{"formula": "ruthenium disulphide", "sg": "Pnnm", "case": "at 300 K", "xc": "DFT (r2SCAN)", "κ_L [W m⁻¹ K⁻¹]": 34, "phonon thermal conductivity of the isotopically pure crystal [W m⁻¹ K⁻¹]": 37, "phonon thermal conductivity for a grain size of 100 nm [W m⁻¹ K⁻¹]": 19, "lattice component of thermal diffusivity [mm²/s]": 15, "volumetric heat capacity at constant volume [MJ/(m³ K)]": 2.25, "heat-capacity-weighted mean anharmonic linewidth relative to frequency (%)": 0.32, "measured": "RuS2 (Pa-3): thermal conductivity = 20 W/(m K) (polycrystal, 300 K)"}
{"formula": "CaZr2Pt2", "sg": "I4/mmm", "xc": "MS-B86bl", "E_form [eV atom⁻¹]": -0.86}
{"formula": "Rb2UGeTe4", "sg": "P2/m", "xc": "r2SCAN+rVV10", "U–Te nearest-neighbor distance [Å]": 3.03, "Ge–Te nearest-neighbor distance [Å]": 3.04, "Rb–Te nearest-neighbor distance [Å]": 3.61}
{"formula": "Ti2Ir2BiAs", "sg": "Pm", "case": "substitutional Se impurity at the As site, site 1b at 0.62 0.5 0.39, in the growth that favours it most", "xc": "r2SCAN with HSE06 band edges", "remark": "further charges may be stable", "energy of formation for net charge +1 with the electron chemical potential at the VBM [eV]": 0.66, "energy of formation for net charge 0 with the electron chemical potential at the VBM [eV]": 1.74, "energy of formation for net charge -1 with the electron chemical potential at the VBM [eV]": 3.37}